DFT results

compound, space group, functional, remark, result, measured
Nb3Cr3C, Fd-3m, r2SCAN + spin-orbit coupling, "The undoped crystal's own electrons and holes change the coefficient by 10 μV/K or more up to 10²¹ per cm³ at 300 K, up to 10²¹ at 600 K and up to 10²¹ at 900 K, and the second set's often at heavier doping and lower temperature too. Those values, of which some even have their sign reversed, hang on the overlap, and on giving electrons and holes the same relaxation time. r2SCAN can close a real gap. HSE06 gives these bands no gap", undoped Seebeck coefficient (300 K) -9 μV/K; undoped Seebeck coefficient (600 K) -17 μV/K; undoped Seebeck coefficient (900 K) -17 μV/K, -
CaLi2GeO4, I-42m, hybrid DFT (HSE06), -, volume 10.9 Å³ per atom, volume = 10.89 Å³/atom (diffraction)
La3IrAu, Pnma, DFT (r2SCAN), -, "electrons per atom (filled shells, La 5d) 2.1; band centre from the Fermi level (filled shells, La 5d) -2.11 eV; electrons per atom (filled shells, La 4f) 0.2; band centre from the Fermi level (filled shells, La 4f) -2.18 eV; electrons per atom (filled shells, Ir 5d) 7.9; band centre from the Fermi level (filled shells, Ir 5d) -2.90 eV", -
Zr2Sc3, C2/m, DFT (r2SCAN), -, elastic constant (C46) -0.7 GPa, -